Simulation summary

1. InGaBP3 [P63mc]: HSE (remark: doubtful: it includes the strain energy of another functional's geometry) energy of formation -0.1 eV per atom
2. Er₂Mo₃Si₄ [P2₁/c]: r²SCAN energy of formation -0.7 eV per atom
3. Ba₃Ag₂Ga₄ [C2/m]: r²SCAN colour CIELAB (L*) 77, colour CIELAB (a*) 0.00, colour CIELAB (b*) 23, colour CIELAB (C*) 23
4. Cd2Sn2Sb3As [C2], electrons: r2SCAN + spin-orbit coupling (remark: The undoped crystal's own electrons and holes change the coefficient by 10 μV/K or more up to 10¹⁸ per cm³ at 300 K, up to 10¹⁸ at 600 K and up to 10¹⁹ at 900 K, and the second set's often at heavier doping and lower temperature too. Those values hang on the gap, and on giving electrons and holes the same relaxation time. r2SCAN usually makes a gap too narrow. HSE06 gives these bands a gap of 0.04 eV) Seebeck coefficient at 900 K (doping 1e+18 per cm³) -98 μV/K, Seebeck coefficient at 900 K (doping 1e+19 per cm³) -150 μV/K, Seebeck coefficient at 900 K (doping 1e+20 per cm³) -159 μV/K
5. Ti₂Co₂Zn [P4/mbm]: r²SCAN log moment slope with log volume 5.49, hydrostatic bulk modulus 142 GPa
6. monoclinic HfO₂, Br(O), 4e site (0.43, 0.17, 0.66): r2SCAN with HSE06 band edges emission width at 300 K (hole capture at charge 0) 0.58 eV
7. BaSrSeF2 [P4mm]: r2SCAN+rVV10 mean Bader charge (Ba) 1.56 e, mean Bader charge (Sr) 1.63 e, mean Bader charge (Se) -1.46 e, mean Bader charge (F) -0.87 e
8. AgTl₃Te₂ [P2₁/c], Pb(Tl) (12-fold site), 1 out of 12: LDA (remark: doubtful: it includes the strain energy of another functional's geometry) substitution energy 0.6 eV
9. Ba₂CaCu₂ZnO₆ [P4/mmm], (101) surface, film 11.0 angstroms in thickness: HSE (remark: doubtful: it includes the strain energy of another functional's geometry) surface energy 0.6 J/m²
10. C₁₃H₁₅NO₄ [P-1]: r2SCAN+rVV10 calculated least direct gap 3.06 eV
11. Ag₃PuI₂Cl₆ [C2/m]: r2SCAN+rVV10 energy of formation -1.1 eV per atom
12. platinum dialuminide/O-terminated diamond(111) interface: r2SCAN with HSE06 band edges (remark: this method failed its lab check) electron barrier 3.29 eV, hole barrier 2.01 eV
13. Ni₀.₅Mn₀.₅O [Fm-3m], randomly mixed alloy: r2SCAN+U mean sizes of spin moments in atomic spheres (Mn) 4.17 μB, mean sizes of spin moments in atomic spheres (Ni) 1.65 μB
14. Y₃Pd₄Si₄ [Immm]: r²SCAN reflectance (450 nm) 46 %, reflectance (550 nm) 46 %, reflectance (633 nm) 46 %, reflectance (650 nm) 46 %
15. ordered Ga₀.₅Sc₀.₅BN₂ [I-4m2]: r2SCANh calculated band gap 1.7 eV
16. bromellite (BeO): PET-MAD-S 1.6+D3(BJ) (machine-learned potential) volume 7 Å³ per atom [measured: volume = 6.90 Å³/atom (diffraction)]